First-principles data

r²SCAN gives HfV2Al4 (I4/mmm) a logarithmic derivative of the magnetic moment with respect to volume of 2.36 and a hydrostatic bulk modulus of 125 GPa.

r²SCAN gives Sr6RhRu2O12 (C2/m) a logarithmic derivative of the magnetic moment with respect to volume of 0.62 and a hydrostatic bulk modulus of 140 GPa.

r²SCAN predicts that Cu2Cr3GeS8 (R-3m) has a logarithmic derivative of the magnetic moment with respect to volume of 0.58 and a hydrostatic bulk modulus of 95.9 GPa.

r²SCAN predicts that MgCo3B2 (P6422) has a logarithmic derivative of the magnetic moment with respect to volume of 2.72 and a hydrostatic bulk modulus of 196 GPa.

r²SCAN predicts that Ca2Co5C4 (Fmmm) has a logarithmic derivative of the magnetic moment with respect to volume of 3.98 and a hydrostatic bulk modulus of 179 GPa.

r²SCAN gives Rh3Pt5 (I-4m2) a logarithmic derivative of the magnetic moment with respect to volume of 11.1 and a hydrostatic bulk modulus of 240 GPa.

r²SCAN predicts that Mn4GeAs3 (Pmm2) has a logarithmic derivative of the magnetic moment with respect to volume of 0.84 and a hydrostatic bulk modulus of 67.2 GPa.

r²SCAN predicts that TaCo4Ga3 (I4/mmm) has a logarithmic derivative of the magnetic moment with respect to volume of 1.62 and a hydrostatic bulk modulus of 198 GPa.

r²SCAN predicts that Ba2NiPt4Sb3 (P-4m2) has a logarithmic derivative of the magnetic moment with respect to volume of 0.94 and a hydrostatic bulk modulus of 95.6 GPa.

r²SCAN predicts that YScIn2 (Pmmm) has a logarithmic derivative of the magnetic moment with respect to volume of 0.41 and a hydrostatic bulk modulus of 66.0 GPa.

r²SCAN predicts that Yb4Ni13C4 (Cmmm) has a logarithmic derivative of the magnetic moment with respect to volume of 2.03 and a hydrostatic bulk modulus of 161 GPa.

r²SCAN gives YFeSn2 (P-1) a logarithmic derivative of the magnetic moment with respect to volume of 0.34 and a hydrostatic bulk modulus of 58.6 GPa.

r²SCAN gives Mn6Ni16P7 (Fm-3m) a logarithmic derivative of the magnetic moment with respect to volume of 0.61 and a hydrostatic bulk modulus of 195 GPa.

r²SCAN predicts that ScW2Mn9 (C2) has a logarithmic derivative of the magnetic moment with respect to volume of 1.48 and a hydrostatic bulk modulus of 90.4 GPa.

r²SCAN predicts that EuCoGe3 (I4mm) has a logarithmic derivative of the magnetic moment with respect to volume of 0.06 and a hydrostatic bulk modulus of 94.9 GPa. When it is measured, the bulk modulus is 75.6 GPa (BaNiSn3-type tetragonal, 300 K, synchrotron powder XRD).

r²SCAN gives V8MoCr2 (C2/m) a logarithmic derivative of the magnetic moment with respect to volume of 12.2 and a hydrostatic bulk modulus of 155 GPa.